With r2SCAN+rVV10, we obtain for In2Pa2Se5 (Cmce) a V/N of 27.4 Å³ per atom.
Calculations on Rb2NiMnBr6 (Fm-3m) with r2SCAN+U+rVV10 yield a V/N of 28.4 Å³ per atom.
Calculations on Ca2CdIBr5 (Cm) (-1.2% uniaxial strain along [010]) with vdW-DF-C09 yield a V/N of 30.0 Å³ per atom.
Calculations on PMCA copper zinc tin sulfide with rVV10 yield a V/N of 20.7 Å³ per atom. When Cu2ZnSnS4 (I-4) is measured, the volume is 20.02 Å³/atom (293 K, diffraction).
With r2SCAN+rVV10, we obtain for Cs2BiInCl6 (P21/c) a V/N of 34.7 Å³ per atom.
Calculations on Mg8Rh2Zn (C2/m) with r2SCAN meta-GGA yield a V/N of 18.2 Å³ per atom.
With r2SCAN meta-GGA, we obtain for Sc2Zr2GeS8 (C2/m) a V/N of 23.2 Å³ per atom.
Calculations on C4H3N5O3 (P21/c) with r2SCAN+rVV10 yield a V/N of 10.2 Å³ per atom. In experiments on it, the volume is 11.13 Å³/atom (293 K, diffraction).
With r2SCAN meta-GGA, we obtain for Ruddlesden-Popper Sr3Cr2O7 (I4/mmm) a V/N of 12.1 Å³ per atom.
With r2SCAN meta-GGA, we obtain for NdNiSn (Pnma) a V/N of 21.7 Å³ per atom. Experimentally, NdNiSn (Pnma) has a volume of 21.29 Å³/atom (diffraction).
Calculations on Hf6NS (R-3) with r2SCAN meta-GGA yield a V/N of 19.0 Å³ per atom.
With DFT (PBEsol), we obtain for CuBiTe3 (Cmc21) a V/N of 31.3 Å³ per atom.
With r2SCAN meta-GGA, we obtain for HfNb3C4 (Pm-3m) a V/N of 11.5 Å³ per atom.
With DFT (PBEsol), we obtain for Zn4SSe2Te (I-4) a V/N of 22.8 Å³ per atom.
Calculations on Sc2SnO (P63/mmc) with MACE-MPA-0 (machine-learned potential) yield a V/N of 17.2 Å³ per atom.
With r2SCAN meta-GGA, we obtain for HfZr2Co2 (P4/mbm) a V/N of 17.5 Å³ per atom.